Calculations on C<sub>6</sub>H<sub>4</sub>ClAs<sub>3</sub> in P-1 with HSE06+D3(BJ) yield a calculated smallest direct gap of 1.507 eV.

With r2SCAN+D3(BJ), we obtain for Ga2O3 in Pnma (+1.5% uniaxial strain along [100]) a calculated smallest direct gap of 2.254 eV. Experimentally, unstrained Ga2O3 (β, C2/m) has a smallest direct gap of 4.9 eV (ARPES).

With r2SCAN meta-GGA, we obtain for ordered Al<sub>0.5</sub>Ga<sub>0.5</sub>N in R3m (+1.6% biaxial strain parallel to (0001), zero out-of-plane strain) a calculated smallest direct gap of 2.886 eV.

Calculations on CuPS<sub>3</sub> in P4<sub>2</sub>/mnm (under 2 GPa pressure) with r2SCAN meta-GGA yield a calculated smallest direct gap of 1.486 eV. Experimentally, CuPS3 (P42/mnm) at ambient pressure has a band gap of 2.2 eV (298 K, UV-vis diffuse reflectance).

Calculations on CaRb<sub>2</sub>Se<sub>4</sub>Sn<sub>2</sub> in C2/m with HSE06 hybrid DFT yield a calculated smallest direct gap of 1.262 eV.

With GW (G₀W₀@r2SCAN), we obtain for O<sub>2</sub>S in Aea2 a calculated smallest direct gap of 7.642 eV.

With M11-L, we obtain for H4Hg2N2BrCl in Pmm2 (+1.2% biaxial strain in the (001) plane) a calculated smallest direct gap of 2.863 eV.

Calculations on ZnMoO4 in P21/c (-1.5% biaxial strain in the (001) plane, other dimensions held) with r2SCAN+D3(BJ) yield a calculated smallest direct gap of 4.627 eV. As measured, unstrained ZnMoO4 (wolframite, P2/c) has a band gap of 3.22 eV.

With HISS, we obtain for C<sub>6</sub>Cl<sub>2</sub>N<sub>2</sub>S<sub>4</sub> in P2<sub>1</sub>/c (under 8 GPa pressure) a calculated smallest direct gap of 1.277 eV.

Calculations on HfS<sub>8</sub>Si<sub>2</sub>Ti in I-4m2 (uniaxial [100] strain of -2.25%, laterally clamped) with PBE0 yield a calculated smallest direct gap of 2.823 eV.

Calculations on BeAl2SiN4 in I-42m with r2SCAN meta-GGA yield a calculated smallest direct gap of 4.041 eV.

With r2SCAN meta-GGA, we obtain for Cs<sub>4</sub>CuO<sub>2</sub>RbTe in P4/mmm (sheared by +3.38% between the [110] and [001] axes) a calculated smallest direct gap of 0.980 eV.

Calculations on H<sub>4</sub>Lu<sub>2</sub>S<sub>2</sub>Sr in I4/mmm (uniaxial [100] strain of +1%, laterally clamped) with HSE06 hybrid DFT yield a calculated smallest direct gap of 2.750 eV, a strain-induced change in total energy of 0.727 meV per atom and an axial stress under uniaxial loading (tensile positive) of 1.577 GPa.

Calculations on Cd<sub>6</sub>SeTe<sub>5</sub> in P3m1 with MN15-L yield a calculated smallest direct gap of 0.860 eV.

With DFT (PBEsol), we obtain for ordered Cs<sub>0.5</sub>Rb<sub>0.5</sub>Br in P4/mmm a calculated smallest direct gap of 4.289 eV.

Calculations on AuGeO<sub>5</sub>Ta in C2/c with v2-sregTM yield a calculated smallest direct gap of 1.674 eV.

Calculations on Mg<sub>3</sub>O<sub>8</sub>V<sub>2</sub> in R-3m with BLYP yield a calculated smallest direct gap of 3.351 eV. Experiment gives Mg3O8V2 (Cmce) an optical gap of 3.85 eV (fundamental absorption boundary, optical absorption).

With HSE06 hybrid DFT, we obtain for CdHgZnTe3 in Imm2 a calculated smallest direct gap of 1.072 eV.

With HSE06 hybrid DFT, we obtain for In3GaN4 in R-3m a calculated smallest direct gap of 1.500 eV.

Calculations on GeMgP<sub>2</sub> in P-4m2 with M05 yield a calculated smallest direct gap of 1.862 eV. As measured, GeMgP2 (sphalerite, F-43m) has a band gap of 2.0 eV.

Calculations on the (100) face of AlBCu<sub>2</sub>Se<sub>4</sub> in I-4 (8.1 Å thin film) with HISS+SOC (remark: doubtful: the cells may differ in a second way, such as a distortion that only some of them made, so their differences needn't come from the stated change) yield a calculated smallest direct gap of 2.909 eV.

With DD-RSH-CAM, we obtain for BaLaAgS3 in Cmcm (+3% uniaxial strain along [001], other dimensions held) a calculated smallest direct gap of 3.480 eV.

With HSE06 hybrid DFT, we obtain for LaN<sub>2</sub>OTa in Fmmm a calculated smallest direct gap of 1.658 eV. Experimentally, LaN2OTa (alloy, Imma) has a band gap of 2.0 eV (optical measurement).

Calculations on the (110) surface of NaCaP in F-43m (19.0 Å film) with sX-LDA yield a calculated smallest direct gap of 1.747 eV.